r²SCAN run on wurtsalt ZnZrN₂ finished: lattice thermal conductivity along a at 300 K by the Boltzmann equation in r2SCAN = 8.31 W/(m K), lattice thermal conductivity along b at 300 K by the Boltzmann equation in r2SCAN = 8.31 W/(m K), lattice thermal conductivity along c at 300 K by the Boltzmann equation in r2SCAN = 7.46 W/(m K), free path beyond which half of the heat is carried at 300 K by the Boltzmann equation in r2SCAN = 20.9 nm, mean lattice thermal conductivity with one isotope of each element at 300 K by the Boltzmann equation in r2SCAN = 8.21 W/(m K), share of the heat-carrying phonons' scattering that is by four-phonon collisions at 300 K by the Boltzmann equation in r2SCAN = 9.7 %
r²SCAN run on SrLaZnRuO₆ (Pc) (remark: without scattering by spins) finished: lattice thermal conductivity along a at 300 K by the Boltzmann equation in r2SCAN = 3.20 W/(m K), lattice thermal conductivity along b at 300 K by the Boltzmann equation in r2SCAN = 2.63 W/(m K), lattice thermal conductivity along c at 300 K by the Boltzmann equation in r2SCAN = 3.39 W/(m K), mean lattice thermal conductivity with one isotope of each element at 300 K by the Boltzmann equation in r2SCAN = 3.03 W/(m K), lattice thermal conductivity in its best direction at 300 K by the Boltzmann equation in r2SCAN = 3.40 W/(m K)
r²SCAN run on beta-Sr₂SiO₄ finished: lattice thermal conductivity along a at 300 K by the Boltzmann equation in r2SCAN = 1.61 W/(m K), lattice thermal conductivity along b at 300 K by the Boltzmann equation in r2SCAN = 2.33 W/(m K), lattice thermal conductivity along c at 300 K by the Boltzmann equation in r2SCAN = 1.60 W/(m K), free path beyond which half of the heat is carried at 300 K by the Boltzmann equation in r2SCAN = 14.9 nm, mean lattice thermal conductivity with one isotope of each element at 300 K by the Boltzmann equation in r2SCAN = 1.83 W/(m K), share of the heat-carrying phonons' scattering that is by four-phonon collisions at 300 K by the Boltzmann equation in r2SCAN = 12.5 %
r²SCAN run on BaWN₃ (P2₁/c) finished: lattice thermal conductivity along a at 300 K by the Boltzmann equation in r2SCAN = 2.62 W/(m K), lattice thermal conductivity along b at 300 K by the Boltzmann equation in r2SCAN = 3.87 W/(m K), lattice thermal conductivity along c at 300 K by the Boltzmann equation in r2SCAN = 2.05 W/(m K), free path beyond which half of the heat is carried at 300 K by the Boltzmann equation in r2SCAN = 20.8 nm, mean lattice thermal conductivity with one isotope of each element at 300 K by the Boltzmann equation in r2SCAN = 3.13 W/(m K), share of the heat-carrying phonons' scattering that is by four-phonon collisions at 300 K by the Boltzmann equation in r2SCAN = 6.9 %
r²SCAN run on BiCdO₃ (R3) finished: lattice thermal conductivity along a at 300 K by the Boltzmann equation in r2SCAN = 3.09 W/(m K), lattice thermal conductivity along b at 300 K by the Boltzmann equation in r2SCAN = 3.09 W/(m K), lattice thermal conductivity along c at 300 K by the Boltzmann equation in r2SCAN = 2.27 W/(m K), free path beyond which half of the heat is carried at 300 K by the Boltzmann equation in r2SCAN = 43.5 nm, mean lattice thermal conductivity with one isotope of each element at 300 K by the Boltzmann equation in r2SCAN = 2.82 W/(m K), share of the heat-carrying phonons' scattering that is by four-phonon collisions at 300 K by the Boltzmann equation in r2SCAN = 7.2 %
r²SCAN run on Al2CTe (I-42d) finished: lattice thermal conductivity along a at 300 K by the Boltzmann equation in r2SCAN = 19.50 W/(m K), lattice thermal conductivity along b at 300 K by the Boltzmann equation in r2SCAN = 19.50 W/(m K), lattice thermal conductivity along c at 300 K by the Boltzmann equation in r2SCAN = 22.65 W/(m K), free path beyond which half of the heat is carried at 300 K by the Boltzmann equation in r2SCAN = 187.6 nm, mean lattice thermal conductivity with one isotope of each element at 300 K by the Boltzmann equation in r2SCAN = 21.83 W/(m K), share of the heat-carrying phonons' scattering that is by four-phonon collisions at 300 K by the Boltzmann equation in r2SCAN = 3.4 %
r²SCAN run on La₂HfO₅ (Pnma) finished: lattice thermal conductivity along a at 300 K by the Boltzmann equation in r2SCAN = 3.77 W/(m K), lattice thermal conductivity along b at 300 K by the Boltzmann equation in r2SCAN = 8.69 W/(m K), lattice thermal conductivity along c at 300 K by the Boltzmann equation in r2SCAN = 3.74 W/(m K), free path beyond which half of the heat is carried at 300 K by the Boltzmann equation in r2SCAN = 56.0 nm, mean lattice thermal conductivity with one isotope of each element at 300 K by the Boltzmann equation in r2SCAN = 5.41 W/(m K), share of the heat-carrying phonons' scattering that is by four-phonon collisions at 300 K by the Boltzmann equation in r2SCAN = 4.3 %
r²SCAN run on SrMg₂(AsO₄)₂ (R-3) finished: lattice thermal conductivity along a at 300 K by the Boltzmann equation in r2SCAN = 2.02 W/(m K), lattice thermal conductivity along b at 300 K by the Boltzmann equation in r2SCAN = 2.02 W/(m K), lattice thermal conductivity along c at 300 K by the Boltzmann equation in r2SCAN = 1.05 W/(m K), free path beyond which half of the heat is carried at 300 K by the Boltzmann equation in r2SCAN = 1.5 nm, mean lattice thermal conductivity with one isotope of each element at 300 K by the Boltzmann equation in r2SCAN = 1.71 W/(m K), share of the heat-carrying phonons' scattering that is by four-phonon collisions at 300 K by the Boltzmann equation in r2SCAN = 22.5 %
r2SCAN+rVV10 run on AgCdInSe₃ (Cm) finished: lattice thermal conductivity along a at 300 K by the Boltzmann equation in r2SCAN = 0.68 W/(m K), lattice thermal conductivity along b at 300 K by the Boltzmann equation in r2SCAN = 1.04 W/(m K), lattice thermal conductivity along c at 300 K by the Boltzmann equation in r2SCAN = 0.71 W/(m K), free path beyond which half of the heat is carried at 300 K by the Boltzmann equation in r2SCAN = 6.2 nm, mean lattice thermal conductivity with one isotope of each element at 300 K by the Boltzmann equation in r2SCAN = 0.81 W/(m K), share of the heat-carrying phonons' scattering that is by four-phonon collisions at 300 K by the Boltzmann equation in r2SCAN = 41.2 %
r²SCAN run on HfMoSb4 (Cm) (remark: without scattering by electrons) finished: lattice thermal conductivity along a at 300 K by the Boltzmann equation in r2SCAN = 7.59 W/(m K), lattice thermal conductivity along b at 300 K by the Boltzmann equation in r2SCAN = 7.04 W/(m K), lattice thermal conductivity along c at 300 K by the Boltzmann equation in r2SCAN = 7.88 W/(m K), mean lattice thermal conductivity with one isotope of each element at 300 K by the Boltzmann equation in r2SCAN = 7.57 W/(m K), lattice thermal conductivity in its best direction at 300 K by the Boltzmann equation in r2SCAN = 7.88 W/(m K)
r²SCAN run on PmCu₂BS₄ (Ama2) finished: lattice thermal conductivity along a at 300 K by the Boltzmann equation in r2SCAN = 0.98 W/(m K), lattice thermal conductivity along b at 300 K by the Boltzmann equation in r2SCAN = 0.92 W/(m K), lattice thermal conductivity along c at 300 K by the Boltzmann equation in r2SCAN = 0.89 W/(m K), free path beyond which half of the heat is carried at 300 K by the Boltzmann equation in r2SCAN = 13.0 nm, mean lattice thermal conductivity with one isotope of each element at 300 K by the Boltzmann equation in r2SCAN = 0.94 W/(m K), share of the heat-carrying phonons' scattering that is by four-phonon collisions at 300 K by the Boltzmann equation in r2SCAN = 17.4 %
r2SCAN+rVV10 run on LaPrS₃ (Pnma) finished: lattice thermal conductivity along a at 300 K by the Boltzmann equation in r2SCAN = 2.83 W/(m K), lattice thermal conductivity along b at 300 K by the Boltzmann equation in r2SCAN = 4.20 W/(m K), lattice thermal conductivity along c at 300 K by the Boltzmann equation in r2SCAN = 2.12 W/(m K), free path beyond which half of the heat is carried at 300 K by the Boltzmann equation in r2SCAN = 26.8 nm, mean lattice thermal conductivity with one isotope of each element at 300 K by the Boltzmann equation in r2SCAN = 3.06 W/(m K), share of the heat-carrying phonons' scattering that is by four-phonon collisions at 300 K by the Boltzmann equation in r2SCAN = 3.8 %
r2SCAN+rVV10 run on 2H ε-GaSe finished: lattice thermal conductivity along a at 300 K by the Boltzmann equation in r2SCAN = 25.70 W/(m K), lattice thermal conductivity along b at 300 K by the Boltzmann equation in r2SCAN = 25.70 W/(m K), lattice thermal conductivity along c at 300 K by the Boltzmann equation in r2SCAN = 1.69 W/(m K), free path beyond which half of the heat is carried at 300 K by the Boltzmann equation in r2SCAN = 132.6 nm, mean lattice thermal conductivity with one isotope of each element at 300 K by the Boltzmann equation in r2SCAN = 18.63 W/(m K), share of the heat-carrying phonons' scattering that is by four-phonon collisions at 300 K by the Boltzmann equation in r2SCAN = 10.1 %; vs expt.: thermal conductivity = 16.2 W/(m K) (single crystal, in the basal plane, 300 K, read from curves of Guseinov & Rasulov 1966), thermal conductivity = 2 W/(m K) (single crystal, along c, 300 K, read from curves of Guseinov & Rasulov 1966)
r²SCAN run on Zn₂TeS (I-42d) finished: lattice thermal conductivity along a at 300 K by the Boltzmann equation in r2SCAN = 13.96 W/(m K), lattice thermal conductivity along b at 300 K by the Boltzmann equation in r2SCAN = 13.96 W/(m K), lattice thermal conductivity along c at 300 K by the Boltzmann equation in r2SCAN = 14.24 W/(m K), free path beyond which half of the heat is carried at 300 K by the Boltzmann equation in r2SCAN = 218.9 nm, mean lattice thermal conductivity with one isotope of each element at 300 K by the Boltzmann equation in r2SCAN = 14.98 W/(m K), share of the heat-carrying phonons' scattering that is by four-phonon collisions at 300 K by the Boltzmann equation in r2SCAN = 19.2 %
r²SCAN run on AlVO₄ (P-1) finished: lattice thermal conductivity along a at 300 K by the Boltzmann equation in r2SCAN = 8.56 W/(m K), lattice thermal conductivity along b at 300 K by the Boltzmann equation in r2SCAN = 8.21 W/(m K), lattice thermal conductivity along c at 300 K by the Boltzmann equation in r2SCAN = 7.16 W/(m K), free path beyond which half of the heat is carried at 300 K by the Boltzmann equation in r2SCAN = 71.9 nm, mean lattice thermal conductivity with one isotope of each element at 300 K by the Boltzmann equation in r2SCAN = 8.08 W/(m K), share of the heat-carrying phonons' scattering that is by four-phonon collisions at 300 K by the Boltzmann equation in r2SCAN = 6.9 %
r²SCAN run on Zn4BeS5 (I-4m2) finished: lattice thermal conductivity along a at 300 K by the Boltzmann equation in r2SCAN = 21.52 W/(m K), lattice thermal conductivity along b at 300 K by the Boltzmann equation in r2SCAN = 21.52 W/(m K), lattice thermal conductivity along c at 300 K by the Boltzmann equation in r2SCAN = 15.91 W/(m K), free path beyond which half of the heat is carried at 300 K by the Boltzmann equation in r2SCAN = 233.3 nm, mean lattice thermal conductivity with one isotope of each element at 300 K by the Boltzmann equation in r2SCAN = 20.79 W/(m K), share of the heat-carrying phonons' scattering that is by four-phonon collisions at 300 K by the Boltzmann equation in r2SCAN = 11.9 %
r2SCAN+rVV10 run on Ag₂ZnGeTe₄ (I-4) finished: lattice thermal conductivity along a at 300 K by the Boltzmann equation in r2SCAN = 1.25 W/(m K), lattice thermal conductivity along b at 300 K by the Boltzmann equation in r2SCAN = 1.25 W/(m K), lattice thermal conductivity along c at 300 K by the Boltzmann equation in r2SCAN = 1.18 W/(m K), free path beyond which half of the heat is carried at 300 K by the Boltzmann equation in r2SCAN = 44.1 nm, mean lattice thermal conductivity with one isotope of each element at 300 K by the Boltzmann equation in r2SCAN = 1.24 W/(m K), share of the heat-carrying phonons' scattering that is by four-phonon collisions at 300 K by the Boltzmann equation in r2SCAN = 27.5 %
r²SCAN run on n = 3 Ruddlesden–Popper Sr₄Ti₃O₁₀ finished: lattice thermal conductivity along a at 300 K by the Boltzmann equation in r2SCAN = 4.89 W/(m K), lattice thermal conductivity along b at 300 K by the Boltzmann equation in r2SCAN = 4.89 W/(m K), lattice thermal conductivity along c at 300 K by the Boltzmann equation in r2SCAN = 2.21 W/(m K), free path beyond which half of the heat is carried at 300 K by the Boltzmann equation in r2SCAN = 2.0 nm, mean lattice thermal conductivity with one isotope of each element at 300 K by the Boltzmann equation in r2SCAN = 4.01 W/(m K), share of the heat-carrying phonons' scattering that is by four-phonon collisions at 300 K by the Boltzmann equation in r2SCAN = 16.9 %
r2SCAN+rVV10 run on Ba4Sb2O (I4mm) finished: lattice thermal conductivity along a at 300 K by the Boltzmann equation in r2SCAN = 1.43 W/(m K), lattice thermal conductivity along b at 300 K by the Boltzmann equation in r2SCAN = 1.43 W/(m K), lattice thermal conductivity along c at 300 K by the Boltzmann equation in r2SCAN = 1.04 W/(m K), free path beyond which half of the heat is carried at 300 K by the Boltzmann equation in r2SCAN = 19.9 nm, mean lattice thermal conductivity with one isotope of each element at 300 K by the Boltzmann equation in r2SCAN = 1.30 W/(m K), share of the heat-carrying phonons' scattering that is by four-phonon collisions at 300 K by the Boltzmann equation in r2SCAN = 8.5 %
r²SCAN run on Sc₂WO₆ (P4₂/mnm) finished: lattice thermal conductivity along a at 300 K by the Boltzmann equation in r2SCAN = 10.42 W/(m K), lattice thermal conductivity along b at 300 K by the Boltzmann equation in r2SCAN = 10.42 W/(m K), lattice thermal conductivity along c at 300 K by the Boltzmann equation in r2SCAN = 9.51 W/(m K), free path beyond which half of the heat is carried at 300 K by the Boltzmann equation in r2SCAN = 54.5 nm, mean lattice thermal conductivity with one isotope of each element at 300 K by the Boltzmann equation in r2SCAN = 10.16 W/(m K), share of the heat-carrying phonons' scattering that is by four-phonon collisions at 300 K by the Boltzmann equation in r2SCAN = 7.4 %